Calculated properties

compound & symmetry & system & theory & remark & result & experiment \\
\hline
Ca2PdAlO6 & P21/c, no. 14 & - & r2SCAN & - & C44 108 GPa; C55 91.6 GPa; C66 73.3 GPa; C15 -4.5 GPa; C25 -6.4 GPa; C35 9.9 GPa & - \\
YPdZn & P-62m & (10-10) surface & r2SCAN & - & surface energy γ 1.30 J m-2 & - \\
MgCdGe2Bi4 & I-4, no. 82 & - & PET-OMat-S (machine-learned potential) & - & elastic tensor component C44 13.66 GPa; highest Gamma-point phonon wavenumber of the calculated cell 213.4 cm-1; νH 0.354; polycrystalline longitudinal elastic wave velocity vl 2.730 km/s; S-wave velocity of the polycrystalline material 1.298 km/s; θD from the mean sound velocity 131.4 K & - \\
SrBe2(PO4)2 & P21/c & - & r2SCAN & - & C46 -6.3 GPa & - \\
In2BiAs & I-42d, no. 122 & - & r2SCAN+rVV10 & - & Fermi-level DOS projected onto In 5s orbitals (per eV per In atom) 0.00; Fermi-level DOS projected onto In 5p orbitals (per eV per In atom) 0.001; Fermi-level DOS projected onto Bi 6s orbitals (per eV per Bi atom) 0.00; Fermi-level DOS projected onto Bi 6p orbitals (per eV per Bi atom) 0.008; Fermi-level DOS projected onto As 4s orbitals (per eV per As atom) 0.00; Fermi-level DOS projected onto As 4p orbitals (per eV per As atom) 0.006 & - \\
KLiTiO3 & Cmcm & - & r2SCAN & - & effective mass of electrons 2.10 m_0 & - \\
Ir2ZnAl & P4/mmm & - & HSE03 & - & computed band gap Eg 0.00 eV & - \\
VRuRhGe & I-4m2, no. 119 & - & r2SCAN & - & unsigned quadrupole coupling constant (QCC) of Ru 33.7 MHz; Ru NQR frequency ν_NQR (highest line) 8.96 MHz; Vzz(Rh) 3.08 ×10²¹ V/m²; (Vxx − Vyy)/Vzz at the Rh site 0.54; Vzz(Ge) 1.16 ×10²¹ V/m²; (Vxx − Vyy)/Vzz at the Ge site 0.00 & - \\
BaMg(CO3)2 & R-3 & - & r2SCAN & - & ΔHf -2.33 eV per atom & BaMg(CO3)2 (R-3c): formation enthalpy = -2351 kJ/mol (298.15 K, temperature dependence of the solubility product) \\
BaSbS2F & P-1, no. 2 & - & r2SCAN+rVV10 & - & nearest-neighbour Sb–S distance 2.37 Å; nearest-neighbour Ba–F distance 2.64 Å & - \\
CsSrCo2Br8 & P-1, no. 2 & - & r2SCAN+U+rVV10 & - & unsigned quadrupole coupling constant (QCC) of Sr 11.1 MHz; Sr NQR frequency ν_NQR (highest line) 1.74 MHz; Vzz(Co) -3.50 ×10²¹ V/m²; (Vxx − Vyy)/Vzz at the Co site 0.56; unsigned quadrupole coupling constant (QCC) of Co 35.5 MHz; Co NQR frequency ν_NQR (highest line) 7.37 MHz & - \\
La5B2N6 & C2/m, no. 12 & - & r2SCAN & - & transition temperature Tc calculated with μ* set to 0.10 0.00 K; transition temperature Tc calculated with μ* set to 0.16 0.00 K & - \\
rock-salt cadmium(II) telluride & - & - & r2SCAN+rVV10 & - & average volume of cadmium atoms by Bader partitioning 19.9 Å³; average volume of tellurium atoms by Bader partitioning 35.3 Å³ & - \\
rubidium tetrafluoroaurate(III) (RbAuF4) & P4/mmm, no. 123 & at a pressure of 5 GPa & PBEsol & - & N(E) within ~0.2 eV of EF 0.149 states/eV per atom & - \\
In3BAl2Sb6 & Pmm2, no. 25 & - & PBEsol & - & frequency of the lowest Γ-point optical mode (negative values denote imaginary frequencies) 33.86 cm-1 & - \\
C14H8Cl2N2O4 & P-1, no. 2 & - & r2SCAN+rVV10 & - & E above hull 333 meV/atom; E_coh per atom 5.23 eV per atom; density 1.78 g cm⁻³ & - \\
Er2Ge2O7 & P41212 & Er vacancy & r2SCAN with HSE06 band edges & - & zero-phonon line energy E_ZPL for capture of an electron by the defect with charge -2 2.88 eV; Franck–Condon shift for electron capture at charge -2 1.38 eV; mean phonon energy Eph for capture of an electron by the -2 charge state 57 meV; lower bound on the Huang–Rhys factor S for electron capture in charge state -2 24.2; classical activation energy for non-radiative electron capture by a centre of charge -2 0.40 eV; emission peak energy for radiative electron capture in charge state -2 1.50 eV & - \\
Ce2SiI2 & P-3m1, no. 164 & - & r2SCAN+rVV10 & - & computed Eg (with SOC) 0.00 eV & - \\
Ni5MnO4(BO3)2 & Pmc21, no. 26 & - & r2SCAN+U & - & saturation magnetization 0.35 T; spin polarization at EF 100 % & - \\
KTl6In7S14 & R-3, no. 148 & temperature: 600, bands: hse06, carriers: electrons, doping: 19 & perturbation theory (r2SCAN) & - & electronic contribution to the dielectric constant as entered in AMSET 8.3 & - \\
Y2TiPd3Ga4 & P-4m2, no. 115 & - & r2SCAN & - & ⟨q_Bader⟩(Y) 1.75 e; ⟨q_Bader⟩(Ti) 1.23 e; ⟨q_Bader⟩(Pd) -1.24 e; ⟨q_Bader⟩(Ga) -0.25 e & - \\
Ba2IrInN & P4/mmm & - & r2SCAN+rVV10 & - & ΔHf -0.57 eV per atom & - \\
GeSi7 & P-43m, no. 215 & - & r2SCAN+rVV10 & - & κph,a (300 K, r2SCAN BTE) 67.48 W m-1 K-1; lattice thermal conductivity along the b axis at 300 K (BTE, r2SCAN) 67.48 W m-1 K-1; c-axis κ_lat at 300 K from first-principles Boltzmann transport (r²SCAN) 67.48 W m-1 K-1; cutoff MFP giving half of the total lattice thermal conductivity at 300 K by the BTE with the r2SCAN meta-GGA 328.9 nm; κL (avg., isotopically pure, 300 K, r2SCAN-BTE) 75.16 W m-1 K-1; 4-phonon to total scattering rate ratio for heat-carrying modes (phonon BTE, r2SCAN, 300 K) 5.3 % & - \\
Ba2Ge & Pnma, no. 62 & temperature: 600 K & r2SCAN & - & cutoff frequency for 50% of the phonon heat transport 25 cm-1; cutoff frequency for 90% of the phonon heat transport 85 cm-1 & - \\
magnesium selenate (MgSeO4) & Cmcm, no. 63 & O vacancy (V_O), 8f (0, 0.24, 0.04) & DD-RSH-CAM & further charges may be stable & (0/+) CTL above the VBM 2.66 eV; (0/+) CTL below the CBM 5.41 eV & - \\
ruthenium tribromide (RuBr3) & P63/mcm, no. 193 & Ru-99 Moessbauer spectrometry & r2SCAN+rVV10 & - & Ru Mössbauer isomer shift with respect to ruthenium metal -0.68 mm/s; Mössbauer quadrupole coupling of ruthenium 0.70 mm/s; Vzz(Ru) 8.97 ×10²¹ V/m²; (Vxx − Vyy)/Vzz at the Ru site 0.00 & - \\
Li2MgH4 & Pbam & - & GW (G0W0 from r2SCAN) & - & computed band gap Eg 6.07 eV & - \\
Nb3MnFe8 & R3m, no. 160 & - & r2SCAN & - & bulk elastic modulus 171 GPa & - \\
delafossite CuCoO2 & - & - & r2SCAN+U+rVV10 & - & total magnetic moment per atom 0.00 μ_B/atom & - \\
YNi4Cu & F-43m, no. 216 & - & SevenNet-0 (machine-learned potential) & - & atomic volume 13.5 A^3/atom & - \\
Ba4YbRu3O12 & Cm, no. 8 & Ru-99 Moessbauer spectrometry & r2SCAN & - & mean isomer shift δ with respect to metallic ruthenium -0.11 mm/s & - \\
MgHgZn2S4 & I-42m, no. 121 & - & WC & - & computed Eg^dir 1.482 eV & - \\